Simulation summary

PbPdY [P-62m] was studied in r2SCAN, where its Y-4d N(E_F) per eV per Y atom equals 0.39, its Pd-4d N(E_F) per eV per Pd atom equals 0.11, its Pb-6s N(E_F) per eV per Pb atom equals 0.032 and its Pb-6p N(E_F) per eV per Pb atom equals 0.23.
Co4Mn3V [I4/mmm] was studied in r2SCAN, where its average Bader volume per V atom equals 9.7 Å3, its average Bader volume per Mn atom equals 11.0 Å3 and its average Bader volume per Co atom equals 13.0 Å3.
TiYCsS4 [P2_1/m] was studied in r²SCAN+rVV10, where its ΔE_f equals -1.9 eV per atom.
LaCa2SbO6 [P2_1/c] was studied in WC, where its calculated smallest valence-to-conduction band gap at the same k-point equals 3.846 eV.
Tl2ZnSnTe4 [I-42m] was studied in r²SCAN+rVV10, where its net spin moment equals 0.0 μB per atom.
Within r²SCAN+D3(BJ), C6H5ClN2 [P-1] (remark: doubtful) is found to have a directionally averaged hole effective mass (harmonic mean) of 4.022 m_0.
Within r2SCAN, Pt2PdLa [R-3m] is found to have a DOS(E_F) (with SOC) of 0.66 per eV per atom.
Within HSE06, the 3d5/2 core orbital of tin in beta-tin(II) selenide [Cmcm] is found to have an E_B measured from E_VBM of 482.95 eV.
Within r²SCAN with HSE06 band edges, Sc5Si3/GaAs(001) (remark: this method failed its lab check) is found to have an n-SBH of 0.51 eV and a p-SBH of 0.72 eV.
Within r2SCAN, Ir6RuLa12 [R-3] is found to have an EFG V_zz (Ru) of -5.97 ×10²¹ V/m², a Ru quadrupolar asymmetry parameter η_Q of 0.00, an absolute value of eQV_zz/h at the ruthenium nucleus of 66.4 MHz and a frequency of the uppermost Ru NQR line of 19.9 MHz.
W [Fd-3m] (+2.25% biaxial strain in the (001) plane) was studied in vdW-DF3-opt2, where its average volume per atom equals 17 A^3/atom. In experiments on unstrained W (Im-3m), the volume is 15.85 Å³/atom (298 K, diffraction).
Sc4AsS3 [I4/mmm] was studied in HSE06, where its density of states N(E) averaged over approximately E_F ± 0.4 eV equals 0.381 states/eV per atom.
AuNaRb3ICl2 [Pm] was studied in PBEsol, where its lowest optical phonon frequency at Γ (imaginary shown as negative) equals 27.88 cm-1.
Within r2SCAN, Zn5Ag7La [Imm2] is found to have a bulk modulus K of 93 GPa.
Pt3Ti2ZrSi3 [P3m1] (+2% (0001) biaxial strain, out-of-plane dimension fixed) was studied in PBEsol, where its electron band mass equals 0.50 m_0.
A S-on-N substitution (SN) in AlZnON [Pmc2_1] (atomic chemical potentials pinned by the products of host decomposition) was studied in r²SCAN with HSE06 band edges, where its E_form at the VBM (q = 0) equals 3.82 eV.
boron monosulfide [R-3m] was studied in r²SCAN+rVV10, where its layer exfoliation energy equals 18.2 meV Å⁻², its energy per atom required to isolate a layer from the bulk equals 37 meV per atom, its ionization potential of the 2D sheet equals 6.13 eV and its monolayer electron affinity equals 2.88 eV.
C2H12Cl2N8O10Sr [P-1] was studied in r²SCAN+rVV10, where its average volume per atom equals 10 A^3/atom. Experimentally, it has a volume of 10.60 Å³/atom (153 K, diffraction).
Within HSE06, SrGeSe2 [C2/c] is found to have a calculated minimum vertical gap between the valence and conduction bands of 1.94 eV and a calculated band gap including spin-orbit coupling of 1.83 eV.
Tl in place of Ge or Si at the interface of Ge on Si0.25Ge0.75(001) (1.59×10¹⁴ per cm²) was studied in r2SCAN (remark: the alloy is an ordered stand-in), where its relative energy (Ge site in bulk-like Si0.25Ge0.75 vs. main interface site) equals 0.12 eV, its relative energy (Si site in bulk-like Si0.25Ge0.75 vs. main interface site) equals 0.10 eV, its energy change on moving the dopant from the main interface site to the Si site in the sixth atomic layer on the Si0.25Ge0.75 side equals 0.10 eV, its relative energy (substituting for Ge in atomic layer 3 of Si0.25Ge0.75, vs. main interface site) equals 0.14 eV, its substitutional impurity energy on the silicon site in the second atomic plane of Si0.25Ge0.75, referenced to the principal interface site equals 0.08 eV and its energy on the Ge site in the first atomic layer of Si0.25Ge0.75 relative to the main interface site equals 0.08 eV.
Co4ZrHfB4 [P4/mmm] was studied in r2SCAN, where its calculated bandgap equals 0.0 eV.
NbTeSe [P3m1] was studied in r²SCAN+rVV10, where its ω_p equals 3.72 eV, its r.m.s. Fermi speed equals 4.26 ×10⁵ m/s, its ρ_0λ product equals 15.9 ×10⁻¹⁶ Ω m², its minimum plasma energy ħω_p equals 2.32 eV, its plasma frequency along the direction where it is highest equals 4.25 eV and its ρλ product along the best axis equals 12.6 ×10⁻¹⁶ Ω m².
GaCoFe2C [C2/m] was studied in r2SCAN, where its Ga 4p orbital occupancy per atom equals 2.6, its occupied Ga 4p band center relative to the Fermi level equals -3.80 eV, its C 2p orbital occupancy per atom equals 3.5 and its occupied C 2p band center relative to the Fermi level equals -5.62 eV.
NiPtO4 [Cmmm] (at 300 K) was studied in r²SCAN+U, where its percentage ratio of third-order to harmonic forces under classical thermal sampling equals 13, its 4ph percentage of the scattering rate of heat-carrying modes equals 10 and its coherence contribution to lattice thermal conductivity in percent equals 0.00.